{"formula": "orthorhombic HfPd", "sg": "Cmcm, orthorhombic", "experiment": "formation enthalpy -134.8 kJ/mol (high-temperature mixing calorimetry at 1400 K)", "xc": "r2SCAN meta-GGA", "energy above the ground-state hull [meV/atom]": 0.0, "cohesive energy of the solid [eV/atom]": 5.92, "DOS at the Fermi level [per eV per atom]": 0.57, "band value of the electronic specific heat coefficient [mJ/(mol K²)]": 2.66, "density [g/cc]": 12.8, "formation energy with SOC [eV/atom]": -0.687}
{"formula": "hexagonal Y₆FeSn₂", "sg": "P6̄2m, hexagonal", "case": "(101̄0) surface, 7.0 Å thin film", "xc": "PBEsol+DMFT", "electronic specific heat coefficient Cel/T [mJ/(mol K²)]": 19.377}